Computed values

Calculations on ordered W₀.₇₅Mo₀.₂₅S₂ (P6̄m2, #187) with r2SCAN+rVV10 and r2SCAN yield an elastic constant (C11) of 250 GPa, an elastic constant (C12) of 59.9 GPa, an elastic constant (C13) of 10.1 GPa, an elastic constant (C33) of 48.9 GPa and an elastic constant (C44) of 15.8 GPa.

Calculations on HoCo₃Cu₂ (P6/mmm, #191) with r2SCAN meta-GGA yield an energy of formation of -0.12 eV/atom.

Calculations on Hf₂VRh₉ (P3̄m1, #164) with r2SCAN meta-GGA yield an energy of formation of -0.65 eV/atom.

With r2SCAN+U, we obtain for Na₂TiCl₄ (Pbam, #55) a highest phonon frequency of 302 cm-1, a highest longitudinal phonon frequency at gamma of 302 cm-1, a mean phonon frequency of 157 cm-1, a Debye temperature of the mean phonon frequency of 301 K, a widest phonon gap of 0 cm-1 and a zero point energy of 29.2 meV/atom.

Calculations on Nb₄C₂SbAs (P6̄m2, #187) with r2SCAN meta-GGA (remark: metallic, and in good metals electrons carry most of the heat) yield a bulk over shear modulus of 1.88, a longitudinal sound speed of 6.42 km/s, a transverse sound speed of 3.58 km/s, a mean sound speed of 3.99 km/s, a Debye temperature of 480 K and a minimum lattice thermal conductivity of 1.2 W/(m K).

Calculations on a Si_S center in tungstenite (WS₂) (P6₃/mmc, #194) (in the growth that favours it most) with r2SCAN+rVV10 with HSE06 band edges yield a formation energy with Fermi level in mid gap of 2.48 eV.

With r2SCAN meta-GGA, we obtain for BaZnTe₂O₇ (Ama2, #40) (remark: signs depend on the cell's orientation) an electrons' part of the Pockels coefficient (r23) of 0.39 pm/V, an electrons' part of the Pockels coefficient (r13) of 0.45 pm/V, an electrons' part of the Pockels coefficient (r51) of 0.42 pm/V, an electrons' part of the Pockels coefficient (r42) of 0.31 pm/V and an electrons' part of the Pockels coefficient (r33) of -1.44 pm/V.

With HSE06+D3, we obtain for (NH₄)₈(TeBr₅F)(TeBr₆)₃ (P4mm, #99) a net moment of 0.00 μB/atom.

Calculations on VRh4Ga3 (P4/mmm) with r2SCAN + spin-orbit coupling yield an orbital moments (spins along c, V) of -0.019 μB and an orbital moments (spins along a, V) of -0.021 μB.

With r2SCAN meta-GGA, we obtain for Sn-119 Mossbauer data on MgGaSnS₄ (Imma, #74) an isomer shift against CaSnO3 or SnO2 (Sn) of 2.56 mm/s, a quadrupole splitting (Sn) of 0.15 mm/s, a field gradient Vzz (Sn) of -1.75 ×10²¹ V/m² and a field gradient's asymmetry (Sn) of 0.36.

With HSE06 hybrid DFT, we obtain for a Sr_La-N_O pair in A-type La₂O₃ (remark: the host may rearrange around N_O–Sr_La(+4); N_O–Sr_La(+4) may not be converged) a transition level above valence band (+4/+3) of 1.48 eV and a transition level below conduction band (+4/+3) of 3.82 eV.

Calculations on ScZrIn₂ (Cmmm, #65) with r2SCAN meta-GGA yield a states at the Fermi level of 0.50 per eV per atom.

With r2SCAN+rVV10 shifted to the HSE06 gap, we obtain for CuIn5Se8 (P-42m) a calculated onset above band gap of 0.03 eV, an onset of direct absorption at 10 per μm of 2.44 eV, a direct absorption at 589 nm of 5.8 per μm and an efficiency of an ideal solar cell 0.5 μm thick by direct absorption of 31.2 %.

With r2SCAN+rVV10, we obtain for YSn₂Se₄ (Cmcm, #63) a reflectance (450 nm) of 43 %, a reflectance (550 nm) of 44 %, a reflectance (633 nm) of 37 % and a reflectance (650 nm) of 37 %.

With DFT-LDA, we obtain for Ta2Se (P4/nmm) (-2.4% uniaxial strain along [110]) a density of states within about 0.2 eV of the Fermi level of 0.684 states/eV per atom.

Calculations on rock-salt EuTe with BEEF-vdW yield a volume of 36.9 Å³/atom. In experiments on EuTe (Fm-3m), the volume is 35.68 Å³/atom (diffraction).